Calculated properties

La3LuSe6 (Pnnm, #58)
functional: r2SCAN+D4
volume: 27.1 Å3/atom
measured: volume = 26.68 Å³/atom (193 K, diffraction)

V5Ni (P2/m, #10), +1% biaxial strain in the (001) plane
functional: r2SCAN
minimum optical phonon frequency ω_min at the Γ point (imaginary modes negative): 141.2 1/cm

ordered Sr0.8125Ca0.1875 (Amm2, #38)
functional: r2SCAN
energy above the hull (EAH): 16 meV/atom
cohesive energy (E_coh): 1.84 eV/atom
density ρ: 2.41 g/cm^3

SrTeO4 (Pbcn)
functional: HSE06
theoretical minimum direct energy gap: 4.453 eV